Simulation summary

r²SCAN with HSE06 band edges predicts that the La_i defect in La2Zr2O7 (lanthanum zirconate) (#12) (growth conditions giving the lowest defect formation energy) (remark: further charges may be stable) has a ΔE_f(q = -3) with the Fermi energy at the VBM of 20.69 eV.
DFT-r2SCAN predicts that YSc2Zr (Amm2) has a DOS at the Fermi level of 1.36 per eV per atom.
r²SCAN with HSE06 band edges gives the V_Ca defect in Ca2LaNbO6 (#7) (Wyckoff position 2a at (0.23, 0.25, 0.75), chemical potentials most favourable to the defect) (remark: further charges may be stable) a ΔE_f(q = +1) with the Fermi energy at the VBM of 2.30 eV, a ΔE_f(q = 0) with the Fermi energy at the VBM of 3.73 eV and a ΔE_f(q = -2) with the Fermi energy at the VBM of 5.88 eV.
DFT-r2SCAN predicts that PrZnSn (#194) has an average Bader volume of Pr of 22.8 Å3, an average Bader volume of Zn of 19.7 Å3 and an average Bader volume of Sn of 33.3 Å3.
r²SCAN+U+rVV10 gives KTlFe2Br8 (P-1) a Néel point of 29 K, a mean-field ordering temperature of 39 K, a Curie–Weiss temperature of -26 K, a magnon band width of 4.7 meV, a maximum spin wave speed c_max of 2.5 km s⁻¹ and a lowest magnon velocity of 1.6 km s⁻¹.
DFT-r2SCAN predicts that NbSnSb (#69) has a V_zz at the Sb nucleus of -17.9 ×10²¹ V/m², a Sb quadrupolar asymmetry parameter η_Q of 0.55, an absolute value of eQV_zz/h at the antimony nucleus of 236 MHz and a highest pure quadrupole resonance frequency of antimony of 67.1 MHz.
r²SCAN+rVV10 gives BaSn2Sb2 (#166) a N_5d(E_F) of Ba in states/(eV·Ba atom) of 0.003, a N_5s(E_F) of Sn in states/(eV·Sn atom) of 0.004, a N_5p(E_F) of Sn in states/(eV·Sn atom) of 0.005, a N_5s(E_F) of Sb in states/(eV·Sb atom) of 0.002 and a N_5p(E_F) of Sb in states/(eV·Sb atom) of 0.008.
r²SCAN+rVV10 with HSE06 band edges gives the Bi_S defect in AcBi3S6 (#11) (at (0.1, 0.25, 0.93), Wyckoff 2e, for the growth condition that minimizes the defect's E_f) (remark: further charges may be stable) a defect formation enthalpy with the Fermi energy at midgap of 1.43 eV.
HSE06+D3(BJ) predicts that Cu3VO4 (copper(I) vanadate) (#164) (constrained to the Cu3PO4 lattice) has a computed E_g of 2.1 eV. Experiment gives Cu3VO4 (I-42m) an optical gap of 1.17 eV (roughly, at an unstated temperature, by diffuse reflectance, on a powder).
DFT-HSE06 predicts that SrGe3SiO9 (#143) has a net spin moment of 0.0 μB per atom.
AM05 predicts that ordered GaAs0.4Sb0.6 (#160) has a mean density of states in a window of roughly ±0.2 eV centred on E_F of 0.033 states/eV per atom.
DFT-r2SCAN gives AgLaF4 (#123) (remark: without LO-TO splitting) a highest optical phonon frequency at Γ of 377 cm⁻¹.
SevenNet-l3i5 (machine-learned potential) predicts that Sc2ZrGa (P4/mmm) has a lowest zone-center optical phonon frequency (negative if imaginary) of 84.38 cm⁻¹.
r²SCAN and r²SCAN+rVV10 gives ZnIn2TeS3 (#1) (remark: signs depend on the cell's orientation) a clamped-ion electro-optic coefficient r63 of -3.14 pm/V, a clamped-ion electro-optic coefficient r52 of -3.14 pm/V, a clamped-ion electro-optic coefficient r41 of -3.11 pm/V, a clamped-ion electro-optic coefficient r22 of -0.85 pm/V, a clamped-ion electro-optic coefficient r11 of -0.96 pm/V and a clamped-ion electro-optic coefficient r43 of -0.73 pm/V.
DFT-r2SCAN gives CuSe (Cmcm) a maximum ρλ over the transport axes of 132 ×10⁻¹⁶ Ω m².
HSE06 + spin-orbit coupling gives ordered ZnSnSb0.5As1.5 (#5) an undoped electrical conductivity over relaxation time along the third principal axis at 300 K of 6.2e-05 ×10¹⁸ per Ω m s, an undoped electrical conductivity over relaxation time along the third principal axis at 600 K of 0.018 ×10¹⁸ per Ω m s and an undoped electrical conductivity over relaxation time along the third principal axis at 900 K of 0.15 ×10¹⁸ per Ω m s.